Computed values

With HISS+SOC, we obtain for NbAs in I4₁md, tetragonal (biaxial ε∥ = +1.2%, (100) plane) a volume per atom of 17.3 Å3/atom. Measurements on unstrained NbAs (I41md) find a volume of 17.39 Å³/atom (diffraction). Calculations on ZnCoP2O7 in P21/c (at 600 K) with r²SCAN+U yield a median phonon mean free path for heat conduction of 11 nm, a median group speed of heat-conducting phonon modes of 3.2 km s⁻¹ and a median heat-carrier lifetime of 3.0 ps.